We ran r²SCAN + SOC on p-type carriers in triclinic Sn<sub>2</sub>GeF<sub>6</sub> (P-1, #2) and found that its highest power factor over relaxation time (300 K) is 10 ×10¹⁰ W/(m K² s), its highest power factor over relaxation time (600 K) is 19 ×10¹⁰ W/(m K² s) and its highest power factor over relaxation time (900 K) is 23 ×10¹⁰ W/(m K² s).
When rhombohedral LaAlO3 (R-3c) is calculated with PBEsol, the lowest optical phonon at the zone centre (negative if imaginary) is 27.71 cm⁻¹, the mean electronic relative permittivity is 4.781, the long-wavelength refractive index (mean over directions) is 2.187 and the birefringence (extraordinary less ordinary index) is -0.018. In the lab, it shows an electronic permittivity of 4.51 (perovskite, single crystal, FTIR reflectivity with factorized TO-LO fit) and a refractive index of 2 (at 1240 nm, spectroscopic ellipsometry).